Calculated properties

r2SCAN meta-GGA gives tetragonal Ag3ScZn4 [P4/mmm, #123] a volume of 16 A^3/atom. r2SCAN meta-GGA gives orthorhombic AuPd4Ti3 [Pmma, #51] a volume of 15 A^3/atom. HSE06 hybrid DFT predicts that BNH [Cm] has a calculated electronic band gap of 5.3 eV. DFT (PBEsol) gives orthorhombic C4MoW3 [Pmm2, #25] a volume of 10 A^3/atom. r2SCAN+U predicts that tetragonal CrLi2O4V [P4122, #91] has an enthalpy of formation of -2.4 eV per atom. r2SCAN+U gives Ruddlesden-Popper Mn2O7Sr3 a valence-band hole effective mass within the ab plane of 3.2 mₑ and a hole effective mass along c of 2.1 mₑ. r2SCAN meta-GGA gives tetragonal Fe2InNb [P4/mmm, #123] an intensity reflection coefficient at 450 nm of 54 %, an intensity reflection coefficient at 550 nm of 57 %, an intensity reflection coefficient at 633 nm of 60 % and an intensity reflection coefficient at 650 nm of 60 %. r2SCAN+U+rVV10 gives rhombohedral MnO2 (manganese dioxide) [R-3m, #166] an effective density of states at the valence band edge at room temperature of 1.2e+21 per cm³, an energy offset ΔE to the next same-spin valence band of 0.48 eV and a depth of the opposite-spin valence-band top below the VBM of 0.17 eV. r2SCAN meta-GGA gives hexagonal AsSe3Ta3 [P63/m, #176] a volume of 21 A^3/atom. r2SCAN meta-GGA gives cubic perovskite SrFeO3 [Pm-3m] (+4.5% uniaxial strain along [001], other dimensions held) a lowest zone-center optical phonon frequency (negative if imaginary) of -60.95 cm-1. r2SCAN meta-GGA gives orthorhombic CoNiRhTa [Pmmm, #47] an optical absorption per unit volume of a small spherical particle in water between 400 and 700 nm of 6.7 μm²/μm³ and an optical absorption per unit volume of a small spherical particle in water between 700 and 1350 nm of 2.0 μm²/μm³. r2SCAN meta-GGA gives Zr10VBi5 [I422] a DOS at E_F with SOC of 0.59 per eV per atom. r2SCAN+rVV10 with HSE06 band edges gives F at the S position in triclinic Nb2S9 [P-1, #2] (Wyck. 2i, x/a = 0.4, y/b = 0.09, z/c = 0.21) an E_ZPL (electron capture, initial charge 0) of 1.34 eV, a Franck–Condon relaxation energy on electron trapping by the 0 charge state of 0.20 eV, a ⟨ħω⟩ (e⁻ capture, initial q = 0) of 34 meV, a lower bound to the Huang-Rhys S factor for electron capture at a centre in charge state 0 of 5.9, a classical NMP barrier (e⁻ capture, initial charge state 0) of 1.61 eV and an E_em (radiative e⁻ capture, initial charge 0) of 1.14 eV. r2SCAN meta-GGA gives the (0001) surface of hexagonal BPt2Y [P6222, #180] (half a plane of B termination above YPt2) an electron work function of 4.3 eV. r2SCAN with HSE06 band edges predicts that the Ba vacancy in cubic Ba2MgMoO6 [Fm-3m, #225] (under the most favorable growth conditions for the defect) (remark: further charges may be stable) has a charge-state +2 formation energy (E_F at the VB maximum) of 2.34 eV, a charge-state +1 formation energy (E_F at the VB maximum) of 3.38 eV, a charge-state 0 formation energy (E_F at the VB maximum) of 4.71 eV, a charge-state -1 formation energy (E_F at the VB maximum) of 5.20 eV and a charge-state -2 formation energy (E_F at the VB maximum) of 6.21 eV. rVV10 gives triclinic Cl3HHg [P-1, #2] (P = 3 GPa) a lowest zone-center optical phonon frequency (negative if imaginary) of 23.21 cm-1. r2SCAN+rVV10 predicts that hexagonal Ba3Bi3Sr2 [P63/mcm, #193] has a main component V_zz of the EFG tensor at Ba of -7.14 ×10²¹ V/m², a (V_xx − V_yy)/V_zz at the Ba site of 0.35, a modulus of the barium nuclear quadrupole coupling e²Qq/h of 40.8 MHz, a maximum barium nuclear quadrupole resonance (NQR) frequency of 20.8 MHz, a main component V_zz of the EFG tensor at Sr of 0.95 ×10²¹ V/m² and a (V_xx − V_yy)/V_zz at the Sr site of 0.00. HSE06 hybrid DFT gives GaAl3N4 [P-43m] (+0.75% biaxial strain in the (001) plane) a calculated minimum direct band gap of 4.555 eV. Measurements on Al0.75Ga0.25N (alloy, wurtzite, P63mc) find a band gap of 5.25 eV (film, 300 K, deep-UV photoluminescence). DFT (PBEsol) predicts that tetragonal Cr5Ir [P4/mmm, #123] has a volume of 12 A^3/atom. r2SCAN meta-GGA predicts that orthorhombic BNZr4 [Imma, #74] has an imaginary dielectric function ε_2 (interband only) at 3 eV of 9.6 and an imaginary dielectric function ε_2 (interband only) at 5 eV of 7.9. HSE06 hybrid DFT gives trigonal Ba3Nb2O9Sr [P-3m1, #164] a lowest zone-center optical phonon frequency (negative if imaginary) of -86.60 cm-1. r2SCAN and r2SCAN+rVV10 gives tetragonal CdMgSe2 [I-42d, #122] an ε_s of 8. r2SCAN meta-GGA predicts that the 119Sn Mössbauer spectrum of rhombohedral Cl6Li2MnSn [R3, #146] has an isomer shift (IS) at the Sn site relative to CaSnO3 or SnO2 of 4.39 mm/s, a quadrupolar splitting for Sn of -0.12 mm/s, a main component V_zz of the EFG tensor at Sn of 1.45 ×10²¹ V/m² and a (V_xx − V_yy)/V_zz at the Sn site of 0.03. r2SCAN+rVV10 gives orthorhombic Sb2Se4Sr [Cmcm, #63] a calculated E_g (direct) of 0.28 eV and a calculated band gap with SOC of 0.13 eV.